According to r²SCAN+rVV10 with HSE06 band edges, a Ca(OH)$_{2}$/Mo$_{0.75}$W$_{0.25}$S$_{2}$ heterobilayer (remark: this method failed a lab check: barrier for holes) has a hole barrier from the lower sheet into the upper of -0.0142 eV.
According to r²SCAN0, TiB (Pnma) has a volume of 10.4 Å³ per atom. In the lab, TiB (Pnma) shows a volume of 10.67 Å³/atom (diffraction).
According to MACE-MPA-0 (machine-learned potential), VGe$_{2}$ (I4/mmm) has a volume of 14.9 Å³ per atom.
At the r²SCAN+rVV10 level, ordered Cd$_{0.8}$Zn$_{0.2}$Te (R3m) shows an electrons per atom (filled shells, Te 5p) of 5.1 and a band centre from the valence band top (filled shells, Te 5p) of -2.11 eV.